First-principles data

crystal & space group & system & measured & functional & remark & atomic volume [Å³/atom] \\
\hline
chalcopyrite cadmium germanium phosphide & - & - & volume 22.15 Å³/atom (diffraction) & DFT (r2SCAN) & - & 22.5 \\
BrI2NbO & C2/m, No. 12 & under 2 GPa & - & rev-vdW-DF2 & - & 26.9 \\
AgGaP2O7 & P21/c & - & - & DFT (r2SCAN) & - & 12.0 \\
Au3CsP2Rb2 & R-3m, No. 166 & - & - & r²SCAN+rVV10 & - & 28.9 \\
BaS3 & P-421m & - & BaS3 (P21212): volume 24.16 Å³/atom (diffraction) & r²SCAN+rVV10 & - & 24.6 \\
Cl2CsCu2I & P21/m, No. 11 & - & - & r²SCAN+rVV10 & - & 27.5 \\
stannite copper cadmium tin selenide & - & -3.6% equibiaxial strain in (100) & unstrained Cu2CdSnSe4 (I-42m): volume 24.26 Å³/atom (diffraction) & DFT (r2SCAN) & - & 23.9 \\
Nb2O7V2 & C2/m, No. 12 & - & - & DFT (PBEsol) & doubtful & 12.6 \\